Simulation summary

r2SCAN+rVV10 gives AsTe in Fm-3m an average phonon frequency of the As atoms of 103 cm^-1 and an average phonon frequency of the Te atoms of 89 cm^-1.

HSE06 predicts that trigonal HgReCl6 in No. 163 has a theoretical energy band gap of 2.54 eV.

r2SCAN gives monoclinic Cu5Au3Zn3 in No. 8 a N(EF) with SOC of 0.27 per eV per atom.

PBE0 gives the complex formed by N on the O site and Si on the La site in A-lanthanum oxide (remark: N_O–Si_La(+6) may not be converged; the host may rearrange around N_O(+5); N_O(+5) may not be converged) an Eb (N(O)[+5] + Si(La)[+1] → (N(O)-Si(La))[+6], positive = bound) of 0.92 eV.

HSE06 predicts that trigonal SrNbSbO6 in No. 149 (remark: doubtful: it includes the strain energy of another functional's geometry) has an alloy formation enthalpy from the P-31m parent compounds SrSb2O6 and SrNb2O6 of 44.43 meV per atom.

r2SCAN predicts that rhombohedral YHf3Rh4 in No. 166 has an Im ε_inter at ħω = 3 eV of 11 and an Im ε_inter at ħω = 5 eV of 13.

r2SCAN predicts that tetragonal ZnGa3Al12 in No. 123 has an elastic stiffness constant C11 of 122 GPa, an elastic stiffness constant C12 of 59.0 GPa, an elastic stiffness constant C13 of 68.9 GPa, an elastic stiffness constant C33 of 121 GPa, an elastic stiffness constant C44 of 31.0 GPa and an elastic stiffness constant C66 of 30.3 GPa.

r2SCAN predicts that KLi2PS4 in I-42m has a bulk modulus divided by modulus of rigidity of 1.73, a longitudinal sound velocity of 5.21 km s⁻¹, a shear wave velocity of 2.98 km s⁻¹, a vm of 3.31 km s⁻¹, a Debye temp. of 355 K and a theoretical minimum κL of 0.81 W/(m·K).

HSE06 predicts that orthorhombic MgZnO2 in No. 26 has a theoretical minimum direct band gap of 3.86 eV. Measurements on MgZnO2 (alloy, P63mc) find a band gap of 4.5 eV (film).

HSE06 gives In3NAs2 in P3m1 a theoretical energy band gap of 0.00 eV.

r2SCAN+rVV10 gives monoclinic C4H5GdN2O7S in No. 14 a site-averaged Gd spin moment (incl. induced contributions) of 7 Bohr magnetons.

r2SCAN gives Pt3Sn4 in C2/m a lightness in the CIE L*a*b* color space of 80, a redness (a*) of 1, a b* (CIELAB color) of 0.00 and a colour coordinate C* (CIELAB) of 1.

HSE06 predicts that L12 Mn3Ge in No. 221 (ε_biax = +2% in the (001) plane, all other strains zero) (remark: doubtful; without LO-TO splitting) has a highest phonon wavenumber at q = 0 (without LO–TO splitting) of 218 cm^-1.

HSE06 gives C20H12N2O2 in P-1 a theoretical energy band gap of 1.99 eV.

HSE06 predicts that monoclinic cesium calcium phosphate (CsCaPO4) in No. 11 has a theoretical minimum direct band gap of 6.66 eV and a theoretical band gap in the presence of spin-orbit coupling of 6.67 eV.

r2SCAN gives trigonal Pt3CuAu2 in No. 164 a N(EF) of 0.46 per eV per atom.

r2SCAN gives orthorhombic Mg3Pt5 in No. 55 an optical dielectric constant (real part, 633 nm) of -9.0 and an Im(ε) at 633 nm of 23.

PBEsol gives tetragonal NbSn in No. 139 (+1.6% strain along [001], no Poisson relaxation) an electronic density of states near the Fermi level (within about 0.2 eV) of 0.783 states/eV per atom, a Fermi velocity averaged over the Fermi surface of 3.593 10⁵ m/s, an energy relative to the unstrained structure of 3.137 meV per atom and a uniaxial normal stress (compression negative) of 3.037 GPa.

HSE06 predicts that triclinic BaLa3Y2ScHfO12 in No. 2 has a theoretical minimum direct band gap of 6.01 eV and a theoretical band gap in the presence of spin-orbit coupling of 5.97 eV.

r2SCAN predicts that Ti2FeNiBi2 in I-42d has a magnetic moment at the Ti site of -0.61 Bohr magnetons, a magnetic moment at the Fe site of 1.53 Bohr magnetons and a magnetic moment at the Ni site of 0.08 Bohr magnetons.

an optimally tuned hybrid with spin-orbit coupling gives Ag7AsS6 in P213 (on the r2SCAN structure) a theoretical minimum direct band gap of 1.59 eV.

r2SCAN gives tetragonal VWPd4 in No. 123 a shear modulus of 84.1 GPa, a tensile modulus of 221 GPa, a Poisson's coefficient ν of 0.31, a ρ of 12.3 g/cm3, a bulk modulus of elasticity of 198 GPa and an AU of 0.93.

HSE06 gives the (100) monoclinic P2S7 surface in No. 14 (top layer S, then S, from the bulk band edges) a surface electron affinity (EA) of 3.98 eV.

TM predicts that orthorhombic HfVTi2N4 in No. 65 has an electronic density of states near the Fermi level (within about 0.2 eV) of 0.463 states/eV per atom.

LDA predicts that tetragonal Ca4SSe3 in No. 123 has a ΔHf of -2.28 eV atom⁻¹.

r2SCAN predicts that tetragonal V4Mn5Si in No. 123 has a N(EF) of 0.38 per eV per atom.

r2SCAN predicts that LaNiIn5 in P4/mmm has a Ni quadrupolar coupling magnitude of 3.73 MHz and a highest ν_NQR(Ni) of 1.86 MHz.

r2SCAN predicts that NiIn3Sn in C2/m has an unscreened intraband plasma energy of 5.71 eV, a smallest principal Drude plasma energy ħω_p of 5.51 eV, a lowest volume plasmon energy Ep of 12.12 eV, a Q_LSP (−ε′/ε″) at 633 nm of 0.69, an opaque-surface solar absorptance α_sol of 25 % and a T_vis of a 10 nm film of 15 %.

PBEsol + spin-orbit coupling predicts that hexagonal Sc4C2SbSe in No. 187 has an a-axis resistivity at 300 K of 41 μΩ·cm and a ρc(300 K) of 460 μΩ·cm.

r2SCAN+rVV10 with HSE06 band edges predicts that rhombohedral CaCO3(0001) with a fcc Cu(111) overlayer (remark: this method failed a lab check: a barrier's change between two metals on one substrate) has an electron Schottky barrier of 3.98 eV and a hole Schottky barrier of 3.16 eV.

r2SCAN gives a-Ge0.5Nb0.5O1.37N0.59/4H-SiC (remark: a learned potential made the glass) a volumetric mass density of the gate dielectric of 4.10 g/cm3 and an ε_inf (insulator) of 4.24.

r2SCAN gives orthorhombic ZnGa2SnN4 in No. 31 an incompressibility of 173 GPa.